| Element | Electron affinity (eV) |
|---|---|
| potassium | 0.50 |
| zinc | unbound |